DFT results

| Formula | Symmetry | System | Theory | Result | experimental value |
|---|---|---|---|---|---|
| hexagonal Tc2FeBe3 | P6_3/mmc | NSP calculation | r2SCAN meta-GGA | B_0 244 GPa | - |
| VB2 | P6/mmm | on the lattice of TaB2 | r2SCAN meta-GGA | elastic modulus C13 33.44 GPa; elastic modulus C33 230.8 GPa; elastic modulus C44 108.7 GPa; intraband plasma frequency ω_p (isotropic average) 5.278 eV; ω_p (basal plane) 4.915 eV; c-axis Drude plasma frequency 5.938 eV | - |
| BaTeS2 | P-421m | (100) surface, 10.8 Å film | r2SCAN meta-GGA | surface EA 4.00 eV | - |
| 1T-nickel ditelluride | - | - | PET-OMat-S (machine-learned potential) | atomic volume 22.8 Å3/atom | volume 22.94 Å³/atom (diffraction) |